DFT (r2SCAN) run on Ta₅Co in No. 12 finished: magnetic moment = 0.00 μB per atom
r2SCAN+U run on β-AgCuPO₄ finished: magnetic moment = 0.00 μB per atom
r2SCAN+rVV10 run on CuCoMnTe₃ in No. 11 finished: magnetic moment = 0.28 μB per atom
hybrid DFT (HSE06) run on CrF₃ (chromium(III) fluoride) in No. 167 (remark: in its own antiferromagnetic order) finished: magnetic moment = 0.00 μB per atom
LDA+U run on SrMn₂F₆ in No. 162 finished: magnetic moment = 1.11 μB per atom
r2SCAN+U run on CuV₃(PO₄)₄ in No. 6 finished: magnetic moment = 0.17 μB per atom
r2SCAN+rVV10 run on AgPuH₂Cl₈ in No. 2 finished: magnetic moment = 0.25 μB per atom
DFT (r2SCAN) run on Rb₄SnO₄ in No. 142 finished: magnetic moment = 0.00 μB per atom
optB86b-vdW run on Eu3In2P4 in Pnnm finished: magnetic moment = 2.32 μB per atom
PBEsol+SOC run on rocksalt uranium antimonide finished: magnetic moment = 1.07 μB per atom
HSE06+D3(BJ) run on C₃₀H₁₅IN₉ in No. 1 finished: magnetic moment = 0.02 μB per atom
DFT (r2SCAN) run on Pr₃NiTe in No. 63 (remark: 4f moments left out; the magnetic order is undecided) finished: magnetic moment = 0.07 μB per atom
DFT (r2SCAN) run on Sc₃SiS₂ in No. 71 finished: magnetic moment = 0.00 μB per atom
HSE12 run on CmCl₃ in No. 176, (101̄0) surface plane, slab thickness = 6.4 Å finished: magnetic moment = 1.75 μB per atom
BLYP run on L10 iron platinum finished: magnetic moment = 1.66 μB per atom [experimental value: net moment 1.7 μB/atom]
DFT (r2SCAN) run on FeCo₆Ni₂, thin (001)-oriented layer, thickness ≈ 10 Å, indices referred to the ordered cell finished: magnetic moment = 1.69 μB per atom
DFT (LDA) run on Cs₂Cu₂CrTe₄ in No. 12 finished: magnetic moment = 0.31 μB per atom
DFT (r2SCAN) run on CoRh2Te2 in Ibam finished: magnetic moment = 0.00 μB per atom
DFT (r2SCAN) run on TiNbAs₂ in No. 11 (remark: the magnetic order is undecided) finished: magnetic moment = 0.00 μB per atom
DFT (r2SCAN) run on Ca₂CoRhO₆ in No. 2 finished: magnetic moment = 0.20 μB per atom
r2SCAN+rVV10 run on LiGe₃P₃ in No. 87 finished: magnetic moment = 0.00 μB per atom
DFT (LDA) run on Fe₂Co₉Pd in No. 156, under uniaxial strain of +2% in the [0001] direction finished: magnetic moment = 1.60 μB per atom
M05-2X run on GdCN2F in Cmcm finished: magnetic moment = 1.40 μB per atom
DFT (r2SCAN) run on SmNi₂Ge₂ in No. 139, (100) surface plane, slab thickness = 4.1 Å finished: magnetic moment = 1.16 μB per atom